DFT results

At the HSE06@PBE level, a (0001)-oriented hexagonal diamond silicon surface (#194) (9.5 Å film, hydrogen-capped) shows a calculated band gap of 1.49 eV. Measurements on bulk Si (4-layer polytype, P63/mmc) find a band gap of 1.2 eV (optical transmission). According to r2SCAN+rVV10, LaNi2Sb2 (P4/nmm) has a density of 8.30 g/cm³, an energy above competing phases of -39 meV/atom, a cohesive energy of 4.68 eV/atom and a states at Fermi level of 0.43 per eV per atom. According to hybrid DFT (HSE06), zinc phosphorus triselenide (#148) has a calculated least direct gap of 2.50 eV. At the DFT (r2SCAN) level, LuRu3BeB (P-6m2) shows a density of 10.32 g/cm³, a cohesive energy of 5.87 eV/atom and a states at Fermi level of 0.79 per eV per atom. According to r2SCAN+U, NiMnO2(OH)2 (#4) has a bulk modulus of 164 GPa. According to DFT-PBEsol, RbYS2 (#166) (+0.8% biaxial strain in the (0001) plane) has a bulk modulus of 45 GPa. At the r2SCAN+rVV10 level, CsKSr2Cl6 (#71) shows a Debye mean of the sound speeds of 2.01 km/s, a highest sound speed in any direction of 4.33 km/s, a lowest sound speed in any direction of 1.41 km/s, an acoustic impedance of a polycrystal of 10.2 MRayl and a least lattice thermal conductivity at 300 K by Cahill's model of 0.38 W/(m K). According to r2SCAN+rVV10, Cs2HgZnCl6 (Fm-3m) has a formation energy of -1.66 eV per atom. At the a search for surface states (r2SCAN) level, Ba3Mg6Bi5Sb (P3m1) (face: (0 0 1)) shows a calculated gap at the face of 1.07 eV. At the r2SCAN with independent particles and HSE06's gap level, Hg2W2O7 (P-1) shows an electronic permittivity by independent particles of 4.82, a Abbe number of 15.5, a spread of the onset of absorption between polarisations of 0.32 eV and an absorption coefficient at 589 nm of 0.00 per μm. At the DFT (r2SCAN) level, Li4Ge5O12 (C2/c) shows an electron effective mass of 0.40 electron masses. At the PBEsol+DMFT at 600 K, paramagnetic level, MnRuBr5 (#12) (double counting: following, kelvin: 600) shows a gap of the paramagnet by DMFT of 0.2 eV, a paramagnet's largest lasting local moment along one axis by DMFT of 4.8 μB and a largest instantaneous local moment along one axis by DMFT of 4.85 μB. At the Boltzmann equation in PET-MAD, on a structure that the potential relaxed and DFT didn't level, rubidium lanthanum tungstate (#82) (temperature: 300) shows a mean lattice thermal conductivity at 300 K by the Boltzmann equation in a learned potential of 1.92 W/(m K), a lattice thermal conductivity in its best direction at 300 K by the Boltzmann equation in a learned potential of 2.09 W/(m K), a lattice thermal conductivity in its worst direction at 300 K by the Boltzmann equation in a learned potential of 1.58 W/(m K), a ratio of the best direction's lattice thermal conductivity to the worst's at 300 K by the Boltzmann equation in a learned potential of 1.32, a mean lattice thermal conductivity with one isotope of each element at 300 K by the Boltzmann equation in a learned potential of 1.92 W/(m K) and a mean width of the phonons, as a share of their frequency, at 300 K by the Boltzmann equation in a learned potential of 3.2 %. According to DFT-PBEsol, NaAgPtH4 (#119) has a volume of 11.2 Å³ per atom. At the r2SCAN+rVV10 level, tellurium dioxide (#26) shows a calculated band gap of 3.48 eV. As measured, TeO2 (amorphous) has an optical gap of 3.79 eV (UV optical absorption). According to the learned potential PET-MAD, at its own relaxed structure and not DFT's, Rb4Au3F13 (#83) has a volume in a learned potential, at its own relaxed structure of 18.66 Å³ per atom, a formation energy in a learned potential, at its own relaxed structures of -1.944 eV per atom and an energy above rivals in a learned potential, at its own relaxed structures of 104 meV per atom.